Simulation summary

crystal	symmetry	case	method	remark	result	experimental value
4H-barium manganite	-	T/K = 600	r²SCAN+U	-	single-grain lattice thermal conductivity κl (a axis, 100 nm grain) 2.5 W/(m·K); κL along b in a single 100 nm grain 2.5 W/(m·K); lattice thermal conductivity κL of an individual 100 nm crystallite along the c axis 3.1 W/(m·K)	-
Hg3WN4	I-42m	-1% uniaxial strain along [001]	HSE06 hybrid DFT	-	theoretical direct band gap 1.531 eV	-
intermetallic CaMgPdGa2	Imm2, orthorhombic	-	r2SCAN meta-GGA	-	unscreened Drude plasma frequency ħω_p 5.83 eV; smallest eigenvalue of the unscreened plasma frequency tensor 5.40 eV; lowest plasmon excitation energy 12.22 eV; quasi-static Q_LSPR (−ε1/ε2) at 633 nm 0.65; percentage of solar radiation absorbed by an opaque slab 33 %; daylight transmission at 10 nm thickness 30 %	-
Tl2CdSnTe4 (thallium cadmium tin telluride)	I-42m, tetragonal	-	r²SCAN + spin-orbit coupling	The undoped crystal's own electrons and holes change the coefficient by 10 μV/K or more up to 10¹⁸ per cm³ at 600 K and up to 10¹⁹ at 900 K, and the second set's often at heavier doping and lower temperature too. Those values, of which some even have their sign reversed, hang on the gap, and on giving electrons and holes the same relaxation time. r2SCAN usually makes a gap too narrow. HSE06 gives these bands a gap of 0.68 eV	Seebeck coefficient at zero doping and 300 K with 1/τ(E) ∝ DOS(E) -288 uV/K; Seebeck coefficient at zero doping and 600 K with 1/τ(E) ∝ DOS(E) -54 uV/K; Seebeck coefficient at zero doping and 900 K with 1/τ(E) ∝ DOS(E) 6 uV/K	-
ordered Zr2Ta0.5Nb0.5N3	Pm, monoclinic	-	r2SCAN meta-GGA	-	cell volume per atom 11.6 A^3/atom	-
CrVO4-type iron phosphate	-	-	r²SCAN+U	-	first moment of the normalized iron partial phonon density of states 235 cm-1; first moment of the normalized phosphorus partial phonon density of states 635 cm-1; first moment of the normalized oxygen partial phonon density of states 523 cm-1	-
Na2PbGeCl6	R3, rhombohedral	-	r²SCAN shifted to the HSE06 gap + spin-orbit coupling	-	static refractive index n(0) 1.91; high-frequency dielectric constant 3.65; refractive index at 589 nm 1.98; zero-frequency electronic birefringence Δn(0) 0.007; birefringence Δn at 589 nm 0.010; constringence 17	-
intermetallic Co3Ga2Sn2	R-3m, rhombohedral	-	r2SCAN meta-GGA	-	ρ_calc 8.926 g cm⁻³; nearest-neighbor distance averaged over all atoms 2.454 angstrom; lattice parameter a 4.246 angstrom; c-axis lattice parameter 19.79 angstrom; mean bond length between the Sn site and its 7 nearest neighbours 2.595 angstrom	-
ordered LiZnAs0.75P0.25	Cm, monoclinic	-	r²SCAN+D3(BJ)-ATM	-	electron band mass 0.19 m0	-
LiHfO(PO4)	C2/c	-	HSE06 hybrid DFT	-	theoretical lowest direct bandgap 6.80 eV; theoretical band gap in the presence of spin-orbit coupling 6.75 eV; theoretical lowest direct energy gap with spin–orbit effects 6.78 eV	-
LaAgTeS	R-3m	-	r²SCAN+rVV10	-	band-gap shift per unit pressure 19.9 meV/GPa; theoretical band gap volume deformation potential -1.17 eV; theoretical derivative of the smallest direct gap with respect to ln V -0.81 eV; bulk modulus (K) 58.6 GPa	-
2H-SiC	P63mc	-	HSE06 hybrid DFT	-	cell volume per atom 10.3 A^3/atom	volume 10.34 Å³/atom (diffraction)
Sr3RhTi2O9 (strontium rhodium titanium oxide)	P4/mmm, tetragonal	-	r2SCAN meta-GGA	-	Js 0.072 T; spin polarization at the Fermi level -89 %	-
Sr3Lu2O5Te	P4/mmm, tetragonal	keeping the Sr3Sc2O5Te lattice	HSE06 hybrid DFT	-	theoretical direct band gap 3.213 eV; median of the energy distribution of optical transitions 8.100 eV	-
Eu3Ag2	P4/mbm	151Eu Mössbauer spectrum	r2SCAN meta-GGA	-	mean isomer shift δ with respect to EuF3 -6.4 mm/s	-
θ-MnN	I4/mmm	+0.8% biaxial strain in the (001) plane	DFT-LDA	-	theoretical bandgap 0.00 eV	-